Simulation summary

formula & symmetry & case & theory & remark & resistivity from phonons at 300 K (in the basal plane) [μΩ cm] & resistivity from phonons at 300 K (along c) [μΩ cm] & electron-phonon coupling constant λ & electrons' mean free path at 300 K [nm] & measured \\
\hline
fluorite-type lanthanum dihydride & - & (001)-plane biaxial strain: -0.5% & DFT (PBEsol) & - & 15.98 & 16.54 & 0.197 & 10.57 & unstrained LaH2 (Fm-3m): resistivity = 30 μΩ cm (295 K) \\
LuAuGe & P63mc & +1.5% biaxial strain in the (0001) plane & DFT (PBEsol) & doubtful & 46.44 & 113.9 & 0.148 & 16.19 & unstrained LuAuGe (P63mc): resistivity = 90 μΩ cm (polycrystal, 300 K) \\